1. TiBi2 (I4/mcm): r²SCAN+rVV10 largest atomic moment 0.73 μB, magnetisation 0.00 T, size of the spin polarisation at Fermi level 0.00 %, lead of parallel spins over the best other order -17.7 meV per magnetic atom
2. MoGaO₄ (I4₁/a): DFT (r2SCAN) largest atomic moment 0.63 μB, magnetisation 0.20 T, lead of parallel spins over the best other order 4 meV per magnetic atom
3. Mn₄Ti₃Sb (Im3̄m): DFT (r2SCAN) largest atomic moment 2.84 μB, magnetisation 0.58 T, size of the spin polarisation at Fermi level 24 %
4. Fe₅CrP₆O₂₄ (C2/m): r²SCAN+U largest atomic moment 3.99 μB, magnetisation 0.06 T, lead of parallel spins over the best other order -18 meV per magnetic atom
5. FeNi2Ge2As (Pnma): DFT (PBEsol) largest atomic moment 0.79 μB, magnetisation 0.00 T, size of the spin polarisation at Fermi level 0.00 %, lead of parallel spins over the best other order -11 meV per magnetic atom
6. CrAl₂Li₃O₆ (C2/m): r²SCAN+U largest atomic moment 2.42 μB, magnetisation 0.00 T, lead of parallel spins over the best other order -2 meV per magnetic atom
7. InGdO₂ (P3̄m1): DFT (r2SCAN) (remark: the magnetic order is undecided) largest atomic moment 6.87 μB, magnetisation 0.12 T, size of the spin polarisation at Fermi level 30 %, lead of parallel spins over the best other order -2 meV per magnetic atom
8. Ca₃ZnNi₄S₈O₃₂ (C2/m): r²SCAN+U largest atomic moment 1.74 μB, magnetisation 0.00 T, lead of parallel spins over the best other order -2 meV per magnetic atom
9. Al₂Co₃FeMoHf (Pmm2): DFT (r2SCAN) largest atomic moment 1.54 μB, magnetisation 0.00 T, size of the spin polarisation at Fermi level 0.00 %, lead of parallel spins over the best other order -40.2 meV per magnetic atom
10. SnNi₈ (I4/mmm): DFT (r2SCAN) largest atomic moment 0.66 μB, magnetisation 0.47 T, size of the spin polarisation at Fermi level 60 %, lead of parallel spins over the best other order 26 meV per magnetic atom
11. Mn₃Tl₂Te₆ (C2/m): DFT (r2SCAN) largest atomic moment 4.03 μB, magnetisation 0.39 T, size of the spin polarisation at Fermi level 85 %, lead of parallel spins over the best other order 81 meV per magnetic atom
12. monoclinic CrBiO₃: r²SCAN+rVV10 largest atomic moment 2.37 μB, magnetisation 0.00 T, lead of parallel spins over the best other order -34 meV per magnetic atom [expt.: ordered moment 2.55 μB (monoclinic distorted perovskite, powder, for Cr, neutron diffraction), saturation moment per atom 0.01 μB (in a saturating field, approximate weak net moment of antiferromagnet, below 120 K)]